- Cs5AuBi2 in No. 166: r2SCAN+rVV10 formation enthalpy -0.6 eV atom⁻¹
- TlY2F7 in Cmmm: r2SCAN0 formation enthalpy -4.0 eV atom⁻¹
- wurtzite ZnO, under 12 GPa: PET-OMat-S (machine-learned potential) atomic volume 11 Å³ per atom; vs experiment: ZnO (P63mc) at ambient pressure: volume 11.90 Å³/atom (293 K, diffraction)
- Rb2CuTaS4 in No. 70: hybrid DFT (HSE06) computed VBM–CBM gap 3.0 eV
- MgIn2Te4 in No. 82: DFT (PBE) atomic volume 37 Å³ per atom
- Cu3RhN in No. 221: DFT (PBE) largest local magnetic moment (spin contribution) 0.332 μB
- GaB2F7 in P1: r2SCAN+D4 formation enthalpy -2.8 eV atom⁻¹
- Zr2Nb3Se in No. 129: DFT (r2SCAN) atomic volume 20 Å³ per atom
- YbAsO4 in No. 141: DFT (r2SCAN) crystallographic density Dx 6.79 g/cc, energy relative to competing phases -248 meV/atom, cohesion energy 5.11 eV atom⁻¹
- ReTc2C in No. 187: DFT (r2SCAN) crystallographic density Dx 13.48 g/cc, energy relative to competing phases 3 meV/atom, cohesion energy 6.98 eV atom⁻¹, DOS at EF 0.53 per eV per atom
- Rb2BeHfO4 in No. 82: r2SCAN+rVV10 crystallographic density Dx 5.46 g/cc, energy relative to competing phases 106 meV/atom, cohesion energy 5.66 eV atom⁻¹
- CuInSnTe4 in No. 82: r2SCAN+rVV10 crystallographic density Dx 5.92 g/cc, energy relative to competing phases 10 meV/atom, cohesion energy 3.16 eV atom⁻¹
- V3O2F4 in No. 31: r2SCAN+rVV10 magnetic moment 0.8 μ_B/atom
- Th2Al in No. 140: r2SCAN+rVV10 crystallographic density Dx 9.76 g/cc, energy relative to competing phases -1 meV/atom, cohesion energy 5.73 eV atom⁻¹, DOS at EF 0.97 per eV per atom; vs experiment: density 9.67 g/cm³ (given as specific gravity)
- BaDy2NiO5 in Immm: DFT (PBE) crystallographic density Dx 8.00 g/cc, energy relative to competing phases 85 meV/atom
- TiOF2 in No. 9: hybrid DFT (HSE06) computed smallest direct band-gap energy Eg,dir 4.81 eV